Calculated properties

- TaTiCrO₆ (P4₂nm, #102): GGA-PBE largest atomic moment 2.32 μB, magnetisation 0.00 T, lead of parallel spins over the best other order -7 meV per magnetic atom
- Cu₄Na₃S₄ (C2/m, #12): r2SCAN+rVV10 width of the clear window above the lowest plasmon 0.00 eV, width of the hyperbolic range of photon energy 1.25 eV, chroma C* 3, lightness L* 50, redness a* -3, yellowness b* -1
- HfZrSe6, sheet: GGA-PBEsol (remark: doubtful) electron affinity 5.02 eV
- r-BN (R3m), sheet, 2 layers: rev-vdW-DF2 cleavage energy 0.39 J/m²
- WTe₂, phosphorus-for-tellurium substitution (P_Te) in a sheet, 1/24 substitution: GGA-PBE (remark: doubtful: the moment doesn't fit the electron count, so bands are partly filled on this k-mesh) calculated widest gap near the Fermi level 1.127 eV, calculated gap between filled and empty levels 0.000 eV
- Bi₃NiMn₃ (R3m, #160): r²SCAN net moment 1.74 μB per atom
- InSbBr6 (C2): r²SCAN mean hole mass within the layers in r2SCAN 2.06 mₑ
- rock-salt BaS: GGA-PBEsol calculated band gap 1.98 eV [expt.: band gap 3.81 eV (an indirect gap, at an unstated temperature)]
- Ca2MgCd (Fm-3m): GGA-PBEsol resistivity at 300 K 12.9 μΩ cm
- AuPS₄ (I4̄, #82): optB86b-vdW density 4.59 g/cm³, energy above competing phases 99 meV/atom
- OsO₂ (P4₂/mnm, #136), under 7.5 GPa pressure: r²SCAN density of states within about 0.2 eV of the Fermi level 0.359 states/eV per atom
- FeNiLi₂O₄ (C2/c, #15): r2SCAN+U largest atomic moment 3.96 μB, magnetisation 0.00 T, lead of parallel spins over the best other order -15 meV per magnetic atom
- Al₃PSb₂ (I4̄m2, #119): DFT-LDA volume 25.3 Å³ per atom
- FeNa₂N₂ (Ibam, #72): r²SCAN energy of formation -0.17 eV per atom
- BAs (P6₃/mmc, #194), two-dimensional structure, 4 monolayers: vdW-DF-cx (remark: doubtful) cleavage energy 0.40 J/m²
- Rb₂CaTe₂O₆ (R3̄m, #166): r²SCAN density 4.37 g/cm³, energy above competing phases 12 meV/atom, cohesive energy 4.13 eV/atom
- Cr₂PdO₆ (P4₂/mnm, #136): GGA-PBE energy of formation -1.39 eV per atom
- Ruddlesden–Popper Cr₃Sr₄O₁₀: r2SCAN+U energy of formation -2.70 eV per atom
- EuPt4B (P6/mmm): GGA-PBE net moment 1.11 μB per atom
- Al₂PSb (P4̄m2, #115): PET-OMAD-S (machine-learned potential) volume 24.4 Å³ per atom
- Li₆BN₃ (Cm, #8): r²SCAN density 1.94 g/cm³, cohesive energy 3.69 eV/atom
- Li3PS4 (P-43m): DD-r2SCANH calculated band gap 3.42 eV
- CdSnO₂ (P4mm, #99): optB88-vdW (remark: doubtful: the cell is unstable against strain in DFT) elastic constant C11 51.86 GPa, elastic constant C12 66.21 GPa, elastic constant C13 21.16 GPa, elastic constant C33 29.02 GPa, elastic constant C44 -1.20 GPa
- Tl₂Ge₄O₉ (P6₃/m, #176): r²SCAN volume 14.1 Å³ per atom
- GaLiK₂N₂ (Ibam, #72): r²SCAN density 3.39 g/cm³, energy above competing phases 135 meV/atom, cohesive energy 2.88 eV/atom
- LuNaF₄ (I4₁/amd, #141): r²SCAN energy of formation -3.93 eV per atom
- CdTi₂ (I4/mmm, #139), +1.6% (001) biaxial strain, out-of-plane dimension fixed: PW91 density of states within about 0.2 eV of the Fermi level 0.667 states/eV per atom, mean Fermi velocity 2.687 10⁵ m/s
- MgLiBO₃ (C2/c, #15): PBE0 energy of formation -2.61 eV per atom
- Cu2O (Pn-3m), N substituting for O, 12.5% N: PBEsol+D3(BJ) calculated widest gap near the Fermi level 0.565 eV, calculated gap between filled and empty levels 0.000 eV [expt.: undoped Cu2O (cuprite, Pn-3m): band gap 2.0 eV]
- Li₃Sb (Fm3̄m, #225), uniaxial strain ε = -1.6% along [110]: GGA-PBE (remark: doubtful: the result may have an error that comes from the set-up or the analysis) mean electron mass 0.37 electron masses
- Pd₇Ca₈ (Pm3̄m, #221): r²SCAN density 5.12 g/cm³, energy above competing phases 28 meV/atom, cohesive energy 3.65 eV/atom, states at Fermi level 0.39 per eV per atom
- Fe₂USiC (Cmcm, #63): GGA-PBEsol density 10.37 g/cm³, states at Fermi level 1.25 per eV per atom